G0W0+BSE run on CO2 (space group R-3m), under 1.5 GPa finished: binding energy of the lowest direct exciton = 5.025 eV, energy of the lowest bright exciton = 10.30 eV, refractive index at 589 nm with excitons = 1.487 [experiment: CO2 (solid, Pa-3) at ambient pressure: refractive index 1.41 (at 589 nm)]
G0W0+BSE run on LiNO3 (space group R-3c) finished: binding energy of the lowest direct exciton = 4.553 eV, energy of the lowest bright exciton = 6.771 eV, refractive index at 589 nm with excitons = 1.589 [experiment: refractive index 1.429 (powder, at 589 nm, along c, grain immersion in white light)]
HSE06+BSE run on CaO (space group Pm-3m), at 2 GPa finished: binding energy of the lowest direct exciton = 0.375 eV, energy of the lowest bright exciton = 4.438 eV, refractive index at 589 nm with excitons = 2.158 [experiment: CaO (cubic, Fm-3m) at ambient pressure: refractive index 1.8396 (single crystal, at 589 nm, 298 K)]
HSE06+BSE run on Kr (space group Im-3m) finished: binding energy of the lowest direct exciton = 2.036 eV, energy of the lowest bright exciton = 6.606 eV, refractive index at 589 nm with excitons = 1.472 [experiment: Kr (fcc, Fm-3m): exciton binding energy 1.53 eV (Wannier series Rydberg, fitted for n >= 2); Kr (solid, Fm-3m): refractive index 1.346 (at 546.1 nm, solid at the triple point)]
HSE06+BSE run on BaB2HfO6 (space group R-3), -1% uniaxial strain along [11-20] finished: binding energy of the lowest direct exciton = 1.055 eV, energy of the lowest bright exciton = 6.082 eV, refractive index at 589 nm with excitons = 1.879
G0W0+BSE run on CuRbF6 (space group R-3) finished: binding energy of the lowest direct exciton = 3.817 eV, energy of the lowest bright exciton = 2.144 eV
HSE06+BSE run on InSrNaF6 (space group P312) finished: binding energy of the lowest direct exciton = 2.333 eV, energy of the lowest bright exciton = 5.588 eV, refractive index at 589 nm with excitons = 1.507
HSE06+BSE run on SnMgCl6 (space group P312) finished: binding energy of the lowest direct exciton = 0.816 eV, energy of the lowest bright exciton = 2.491 eV
HSE06+BSE run on VInO4 (space group Cmcm), uniaxial strain ε = +1.6% along [100] finished: binding energy of the lowest direct exciton = 1.038 eV, energy of the lowest bright exciton = 3.756 eV, refractive index at 589 nm with excitons = 2.105
HSE06+BSE run on SrSbPO6 (space group P312), on the lattice of SrSbAsO6 finished: binding energy of the lowest direct exciton = 0.885 eV, refractive index at 589 nm with excitons = 1.885
HSE06+BSE run on CuSr2O2Br (space group R-3m) finished: binding energy of the lowest direct exciton = 1.569 eV, energy of the lowest bright exciton = 3.034 eV, refractive index at 589 nm with excitons = 1.990